{"formula": "LaKF₄", "sg": "P4/mmm, No. 123", "xc": "DFT (PBEsol)", "length of lattice vector a [Å]": 4.049, "unit-cell edge length c [Å]": 6.153, "density ρ [g/cm3]": 4.181, "⟨dNN⟩ [Å]": 2.463, "average distance d_avg from La to the 8 nearest atoms [Å]": 2.420}
{"formula": "BaBiSe₂F", "sg": "P4/nmm, No. 129", "case": "+1.5% uniaxial deformation along [110]", "xc": "HSE06 hybrid DFT", "length of lattice vector a [Å]": 4.287, "unit-cell edge length c [Å]": 14.89, "density ρ [g/cm3]": 6.351, "⟨dNN⟩ [Å]": 2.706, "distance from fluorine to the closest atom in its first coordination shell [Å]": 2.650, "longest F bond length in the first coordination shell [Å]": 2.650}
{"formula": "Sc6AlN7", "sg": "I4/mmm", "case": "at 1.5 GPa", "xc": "r2SCAN meta-GGA", "length of lattice vector a [Å]": 3.155, "unit-cell edge length c [Å]": 30.97, "density ρ [g/cm3]": 4.253, "⟨dNN⟩ [Å]": 2.163, "distance from scandium to the closest atom in its first coordination shell [Å]": 2.095, "longest Sc bond length in the first coordination shell [Å]": 2.303}
{"formula": "ordered In₀.₄Ga₀.₆P₀.₄As₀.₆", "sg": "Imm2, No. 44", "case": "-2% (001) biaxial strain", "xc": "HSE06 hybrid DFT", "length of lattice vector a [Å]": 3.977, "unit-cell edge length b [Å]": 3.996, "unit-cell edge length c [Å]": 29.52, "density ρ [g/cm3]": 5.137, "⟨dNN⟩ [Å]": 2.441, "distance from gallium to the closest atom in its first coordination shell [Å]": 2.389}
{"formula": "SrSc2In3", "sg": "P4/mmm", "case": "Ag substituting for In (14-fold site), 1 in 12", "xc": "r2SCAN meta-GGA", "length of lattice vector a [Å]": 3.644, "unit-cell edge length c [Å]": 11.45, "doped-site bond distance d_avg, averaged over the 14 nearest neighbours [Å]": 3.262, "change in cell volume per atom [%]": -0.950}
{"formula": "orthorhombic ruthenium sesquisilicide", "xc": "DFT (PBEsol)", "length of lattice vector a [Å]": 11.026, "unit-cell edge length b [Å]": 8.940, "unit-cell edge length c [Å]": 5.519, "measured": "a = 10.991, b = 8.905, c = 5.495 Å (diffraction, on the paper's own axes)"}
{"formula": "ThSe₂Cl₂", "sg": "C2/m, No. 12", "case": "+3% (001) biaxial strain", "xc": "r2SCAN+D3(BJ)", "length of lattice vector a [Å]": 7.153, "unit-cell edge length b [Å]": 13.75, "unit-cell edge length c [Å]": 6.718, "density ρ [g/cm3]": 4.988, "⟨dNN⟩ [Å]": 2.630, "distance from chlorine to the closest atom in its first coordination shell [Å]": 2.808}
{"formula": "alpha-samarium", "sg": "R-3m, No. 166", "xc": "OFR2", "length of lattice vector a [Å]": 3.625, "unit-cell edge length c [Å]": 26.069, "measured": "a = 3.621, c = 26.25 Å (Sm type, rhombohedral (hexagonal axes), single crystal, Weissenberg and precession X-ray)"}
{"formula": "Ag₅In₂Sn", "sg": "I4/mmm, No. 139", "xc": "r2SCAN meta-GGA", "length of lattice vector a [Å]": 7.190, "unit-cell edge length c [Å]": 6.124, "density ρ [g/cm3]": 9.313, "⟨dNN⟩ [Å]": 2.967}
{"formula": "Y₃ZnGa₂", "sg": "I4/mmm, No. 139", "case": "+1.5% (001) biaxial strain", "xc": "r2SCAN meta-GGA", "length of lattice vector a [Å]": 5.110, "unit-cell edge length c [Å]": 21.07, "density ρ [g/cm3]": 5.691, "⟨dNN⟩ [Å]": 3.087, "distance from yttrium to the closest atom in its first coordination shell [Å]": 3.081, "longest Y bond length in the first coordination shell [Å]": 3.122}
{"formula": "LuHAt₂", "sg": "P6₃/mmc, No. 194", "xc": "HSE06+D3", "length of lattice vector a [Å]": 3.989, "unit-cell edge length c [Å]": 16.17, "density ρ [g/cm3]": 8.883, "⟨dNN⟩ [Å]": 2.731, "distance from hydrogen to the closest atom in its first coordination shell [Å]": 2.303, "longest H bond length in the first coordination shell [Å]": 2.303}
{"formula": "InGa₅Sb₆", "sg": "P2, No. 3", "xc": "r2SCAN meta-GGA", "length of lattice vector a [Å]": 6.209, "unit-cell edge length b [Å]": 6.213, "unit-cell edge length c [Å]": 9.782}
{"formula": "InAl₂As₂Sb", "sg": "I-4m2, No. 119", "case": "germanium dopant on an arsenic site, on 1 of 10 sublattice sites", "xc": "r2SCAN meta-GGA", "length of lattice vector a [Å]": 4.227, "unit-cell edge length c [Å]": 18.01, "doped-site bond distance d_avg, averaged over the 4 nearest neighbours [Å]": 2.539, "change in cell volume per atom [%]": 0.178}
{"formula": "C₁₀H₁₂Cl₂AgN₄O₂", "sg": "P-1, No. 2", "xc": "r2SCAN+D3(BJ)", "length of lattice vector a [Å]": 3.781, "unit-cell edge length b [Å]": 7.408, "unit-cell edge length c [Å]": 11.54, "density ρ [g/cm3]": 2.069, "⟨dNN⟩ [Å]": 1.271, "distance from nitrogen to the closest atom in its first coordination shell [Å]": 1.321}
{"formula": "Zn₂In₂S₅", "sg": "R3m, No. 160", "xc": "r2SCAN0", "length of lattice vector a [Å]": 3.876, "unit-cell edge length c [Å]": 45.557, "measured": "a = 3.85, c = 46.27 Å (IIIa, 300 K)"}
{"formula": "La₃Se₄", "sg": "I-43d, No. 220", "xc": "optB86b-vdW", "length of lattice vector a [Å]": 9.030, "measured": "a = 9.048 Å (Th3P4 type)"}
{"formula": "In2Al2P3As", "sg": "R3m", "xc": "r2SCAN meta-GGA", "length of lattice vector a [Å]": 4.051, "unit-cell edge length c [Å]": 39.90, "density ρ [g/cm3]": 3.966, "⟨dNN⟩ [Å]": 2.444, "distance from indium to the closest atom in its first coordination shell [Å]": 2.518, "longest In bond length in the first coordination shell [Å]": 2.563}
{"formula": "HfCrCo", "sg": "Amm2, No. 38", "xc": "r2SCAN meta-GGA", "length of lattice vector a [Å]": 8.203, "unit-cell edge length b [Å]": 4.933, "unit-cell edge length c [Å]": 8.216}
{"formula": "CaCoF₅", "sg": "C2/c, No. 15", "xc": "r2SCAN meta-GGA", "remark": "not the ground state", "length of lattice vector a [Å]": 8.965, "unit-cell edge length b [Å]": 6.479, "unit-cell edge length c [Å]": 7.567}
{"formula": "Co₂NiAl₃", "sg": "C2/m, No. 12", "case": "-1.5% (001) biaxial strain", "xc": "r2SCAN meta-GGA", "length of lattice vector a [Å]": 8.233, "unit-cell edge length b [Å]": 3.743, "unit-cell edge length c [Å]": 4.943, "density ρ [g/cm3]": 6.125, "⟨dNN⟩ [Å]": 2.387, "distance from cobalt to the closest atom in its first coordination shell [Å]": 2.391}
{"formula": "Fe3Si", "sg": "Fm-3m", "xc": "r2SCAN meta-GGA", "length of lattice vector a [Å]": 5.624, "density ρ [g/cm3]": 7.305, "⟨dNN⟩ [Å]": 2.435, "measured": "a = 5.64 Å, density = 7.191 g/cm³ (single crystal, 293 K)"}
{"formula": "rubidium hexafluorozirconate", "sg": "P-3m1, No. 164", "xc": "BEEF-vdW", "length of lattice vector a [Å]": 6.321, "unit-cell edge length c [Å]": 5.004, "measured": "a = 6.16, c = 4.82 Å (X-ray diffraction)"}
{"formula": "FeSi-type ZrSb", "xc": "DFT (PBEsol)", "length of lattice vector a [Å]": 5.611, "density ρ [g/cm3]": 8.009, "⟨dNN⟩ [Å]": 2.919}
{"formula": "ilmenite-type zinc metatitanate", "sg": "R-3, No. 148", "case": "cadmium dopant on a zinc site, on 1 of 8 sublattice sites", "xc": "r2SCAN meta-GGA", "length of lattice vector a [Å]": 5.097, "unit-cell edge length c [Å]": 13.99, "doped-site bond distance d_avg, averaged over the 6 nearest neighbours [Å]": 2.254, "change in cell volume per atom [%]": 1.861}
{"formula": "rhombohedral lanthanum gallate", "sg": "R-3c, No. 167", "case": "potassium dopant on a lanthanum site, on 1 of 8 sublattice sites", "xc": "r2SCAN meta-GGA", "length of lattice vector a [Å]": 5.543, "unit-cell edge length c [Å]": 13.31, "doped-site bond distance d_avg, averaged over the 3 nearest neighbours [Å]": 2.625, "change in cell volume per atom [%]": 0.132}
{"formula": "Ti2SnC MAX phase", "sg": "P63/mmc", "xc": "DFT (PBEsol)", "length of lattice vector a [Å]": 3.138, "unit-cell edge length c [Å]": 13.646, "measured": "a = 3.16, c = 13.68 Å"}
{"formula": "Ca₃W₂N₆", "sg": "I4/mmm, No. 139", "xc": "r2SCAN meta-GGA", "length of lattice vector a [Å]": 3.893, "unit-cell edge length c [Å]": 19.73, "density ρ [g/cm3]": 6.351, "⟨dNN⟩ [Å]": 2.051, "distance from tungsten to the closest atom in its first coordination shell [Å]": 1.813, "longest W bond length in the first coordination shell [Å]": 1.988}
{"formula": "H₄PbNCl₃", "sg": "R3, No. 146", "xc": "r2SCAN meta-GGA", "length of lattice vector a [Å]": 7.530, "unit-cell edge length c [Å]": 10.76, "density ρ [g/cm3]": 3.126, "⟨dNN⟩ [Å]": 1.640, "distance from nitrogen to the closest atom in its first coordination shell [Å]": 1.023, "longest N bond length in the first coordination shell [Å]": 1.032}
{"formula": "La2Zr2O7", "sg": "Fd-3m", "case": "Ti substituting for La, 1 in 8", "xc": "HSE06 hybrid DFT", "length of lattice vector a [Å]": 10.74, "change in cell volume per atom [%]": -1.242}
{"formula": "TiAl3", "sg": "I4/mmm", "case": "In substituting for Al (site 3 of 5), 4.17% In", "xc": "r2SCAN meta-GGA", "length of lattice vector a [Å]": 3.875, "unit-cell edge length c [Å]": 33.74, "doped-site bond distance d_avg, averaged over the 12 nearest neighbours [Å]": 2.871, "change in cell volume per atom [%]": 1.517}
{"formula": "Na₃InI₂Cl₄", "sg": "P-1, No. 2", "xc": "HSE06 hybrid DFT", "length of lattice vector a [Å]": 7.244, "unit-cell edge length b [Å]": 7.301, "unit-cell edge length c [Å]": 7.368, "density ρ [g/cm3]": 3.203, "⟨dNN⟩ [Å]": 2.699, "distance from chlorine to the closest atom in its first coordination shell [Å]": 2.569}
{"formula": "hexagonal lanthanum oxide", "case": "+1% uniaxial deformation along [1-100]", "xc": "r2SCAN meta-GGA", "length of lattice vector a [Å]": 3.955, "unit-cell edge length c [Å]": 6.106, "density ρ [g/cm3]": 6.595, "⟨dNN⟩ [Å]": 2.434, "distance from oxygen to the closest atom in its first coordination shell [Å]": 2.367, "longest O bond length in the first coordination shell [Å]": 2.767, "measured": "unstrained La2O3 (P-3m1): a = 3.935, c = 6.128 Å, density = 6.51 g/cm³ (approximate)"}